formula; symmetry; method; result; observed
magnesium chromite (MgCr2O4); Cmcm; r2SCAN+U; "elastic constant C33 385 GPa; elastic constant C44 134 GPa; elastic constant C66 119 GPa"; -
kagome Bi5Ti3Cs; -; rev-vdW-DF2; "elastic constant C33 24.0 GPa; elastic constant C44 12.2 GPa; elastic constant C66 24.7 GPa"; -
Ag6InSn; P-6m2; DFT (PBEsol); "elastic constant C33 166.2 GPa; elastic constant C44 34.51 GPa; Poisson's ratio (Hill average) 0.360; longitudinal speed of sound in a polycrystal 3.773 km/s; transverse speed of sound in a polycrystal 1.764 km/s; elastic Debye temperature 225.8 K"; -
zirconium dodecaboride (ZrB12); Fm-3m; LAK; "elastic constant C33 465 GPa; elastic constant C44 276 GPa; elastic constant C66 276 GPa"; C44 = 265 GPa (low-temperature measurement)
AlCd2AgTe4; I-42m; DFT (r2SCAN); "elastic constant C33 55.38 GPa; elastic constant C44 21.64 GPa; Poisson's ratio (Hill average) 0.340; longitudinal speed of sound in a polycrystal 3.428 km/s; transverse speed of sound in a polycrystal 1.688 km/s; elastic Debye temperature 176.1 K"; -
B3 beryllium telluride; -; SCAN; "elastic constant C33 101 GPa; elastic constant C44 52.7 GPa; elastic constant C66 52.7 GPa"; -
C15 yttrium dialuminide; -; LAK; "elastic constant C33 195 GPa; elastic constant C44 63.5 GPa; elastic constant C66 63.5 GPa"; -
TiZr5Si4; P4/m; DFT (PBEsol); "elastic constant C33 205.2 GPa; elastic constant C44 118.2 GPa; Poisson's ratio (Hill average) 0.228; longitudinal speed of sound in a polycrystal 6.864 km/s; transverse speed of sound in a polycrystal 4.073 km/s; elastic Debye temperature 515.0 K"; -
InGa3AsBi3; R3m; DFT (PBEsol); "elastic constant C33 82.45 GPa; elastic constant C44 17.46 GPa; Poisson's ratio (Hill average) 0.307; longitudinal speed of sound in a polycrystal 3.161 km/s; transverse speed of sound in a polycrystal 1.669 km/s; elastic Debye temperature 177.1 K"; -
α-beryllium hydride; -; BLYP; "elastic constant C33 80.8 GPa; elastic constant C44 30.9 GPa; elastic constant C66 18.0 GPa"; -
CsCl-type FeTi; -; vdW-DF-cx; "elastic constant C33 414 GPa; elastic constant C44 78.6 GPa; elastic constant C66 78.6 GPa"; C44 = 74.9 GPa (B2 (CsCl type), ultrasonic resonance and velocity)
TiZrHfTe6; P3m1; rVV10; "elastic constant C33 44.57 GPa; elastic constant C44 15.08 GPa; Poisson's ratio (Hill average) 0.241"; -
barium hexaboride (BaB6); Pm-3m; r2SCANh; "elastic constant C33 403 GPa; elastic constant C44 117 GPa; elastic constant C66 117 GPa"; -
B2 TiCo; Pm-3m; optB88-vdW; "elastic constant C33 265 GPa; elastic constant C44 58.9 GPa; elastic constant C66 58.9 GPa"; C44 = 68 GPa (rectangular parallelepiped resonance)
BN; F-43m; PBE+D3; "elastic constant C33 794 GPa; elastic constant C44 458 GPa; elastic constant C66 458 GPa"; C44 = 480 GPa (cubic)
Al5ScN6; P31m; DFT (PBEsol); "elastic constant C33 274.6 GPa; elastic constant C44 101.9 GPa; Poisson's ratio (Hill average) 0.283; longitudinal speed of sound in a polycrystal 9.767 km/s; transverse speed of sound in a polycrystal 5.370 km/s; elastic Debye temperature 801.5 K"; -
In2BaSe4; I422; DFT (PBEsol); "elastic constant C33 75.27 GPa; elastic constant C44 15.28 GPa; highest zone-centre vibration of the computed cell 235.8 cm⁻¹; Poisson's ratio (Hill average) 0.259; longitudinal speed of sound in a polycrystal 3.052 km/s; transverse speed of sound in a polycrystal 1.741 km/s"; -
NbTaTe4; R3m; r2SCAN+D3(BJ); "elastic constant C33 40.87 GPa; elastic constant C44 18.62 GPa; Poisson's ratio (Hill average) 0.209"; -
AgRhMg5; P4/mmm; HSE12s; "elastic constant C33 69.75 GPa; elastic constant C44 21.53 GPa; Poisson's ratio (Hill average) 0.336; longitudinal speed of sound in a polycrystal 4.616 km/s; transverse speed of sound in a polycrystal 2.294 km/s; elastic Debye temperature 283.2 K"; -
B2 cesium iodide; -; DFT-LDA; "elastic constant C33 29.7 GPa; elastic constant C44 10.5 GPa; elastic constant C66 10.5 GPa"; C44 = 6.3 GPa (CsCl type, single crystal, 298 K)
zinc-blende cuprous chloride; F-43m; vdW-DF3-opt2; "elastic constant C33 62.4 GPa; elastic constant C44 11.0 GPa; elastic constant C66 11.0 GPa"; C44 = 15.35 GPa (sphalerite)
PtZr2H2; I4/mmm; DFT (PBEsol); "elastic constant C33 232.7 GPa; elastic constant C44 52.48 GPa; Drude plasma energy (mean over directions) 5.290 eV; Drude plasma energy (in the basal plane) 5.624 eV; Drude plasma energy (along c) 4.549 eV; resistivity times mean free path, ρλ (mean over directions) 8.311 10⁻¹⁶ Ω m²"; -
AlRh3La2; R-3m; DFT (PBEsol); "elastic constant C33 241.7 GPa; elastic constant C44 24.42 GPa; Drude plasma energy (mean over directions) 3.517 eV; Drude plasma energy (in the basal plane) 3.331 eV; Drude plasma energy (along c) 3.861 eV; resistivity times mean free path, ρλ (mean over directions) 19.35 10⁻¹⁶ Ω m²"; -
Ba2KSbO; P4/mmm; DFT (PBEsol); "elastic constant C33 79.09 GPa; elastic constant C44 24.96 GPa; Poisson's ratio (Hill average) 0.225; longitudinal speed of sound in a polycrystal 3.898 km/s; transverse speed of sound in a polycrystal 2.321 km/s; elastic Debye temperature 247.1 K"; -
AlCa4As; P4/mmm; DFT (PBEsol); "elastic constant C33 69.38 GPa; elastic constant C44 14.66 GPa; Drude plasma energy (mean over directions) 1.631 eV; Drude plasma energy (in the basal plane) 1.721 eV; Drude plasma energy (along c) 1.431 eV; resistivity times mean free path, ρλ (mean over directions) 43.36 10⁻¹⁶ Ω m²"; -
SnV4C2Se; P-6m2; DFT (PBEsol); "elastic constant C33 296.0 GPa; elastic constant C44 104.2 GPa; Poisson's ratio (Hill average) 0.272; longitudinal speed of sound in a polycrystal 6.543 km/s; transverse speed of sound in a polycrystal 3.664 km/s; elastic Debye temperature 523.5 K"; -
Pt5S3Se5Te2; P3m1; rVV10; "elastic constant C33 35.75 GPa; elastic constant C44 15.86 GPa; Poisson's ratio (Hill average) 0.283"; -
GaInAg2S4; I-42m; DFT (PBEsol); "elastic constant C33 89.58 GPa; elastic constant C44 25.66 GPa; Poisson's ratio (Hill average) 0.372; longitudinal speed of sound in a polycrystal 4.361 km/s; transverse speed of sound in a polycrystal 1.970 km/s; elastic Debye temperature 234.9 K"; -
YRuSi; P4/nmm; DFT (PBEsol); "elastic constant C33 152.0 GPa; elastic constant C44 47.25 GPa; Drude plasma energy (mean over directions) 3.425 eV; Drude plasma energy (in the basal plane) 3.389 eV; Drude plasma energy (along c) 3.494 eV; resistivity times mean free path, ρλ (mean over directions) 15.86 10⁻¹⁶ Ω m²"; -
AlCd2AuSe4; I-42m; DFT (PBEsol); "elastic constant C33 72.86 GPa; elastic constant C44 19.08 GPa; Poisson's ratio (Hill average) 0.378; longitudinal speed of sound in a polycrystal 3.637 km/s; transverse speed of sound in a polycrystal 1.609 km/s; elastic Debye temperature 182.8 K"; -
C54 titanium disilicide; -; revTPSS; "elastic constant C33 438 GPa; elastic constant C44 73.6 GPa; elastic constant C66 128 GPa"; -
Ga4CuIr2Sr; R-3m; DFT (PBEsol); "elastic constant C33 102.1 GPa; elastic constant C44 32.43 GPa; Poisson's ratio (Hill average) 0.356; longitudinal speed of sound in a polycrystal 3.651 km/s; transverse speed of sound in a polycrystal 1.727 km/s; elastic Debye temperature 222.6 K"; -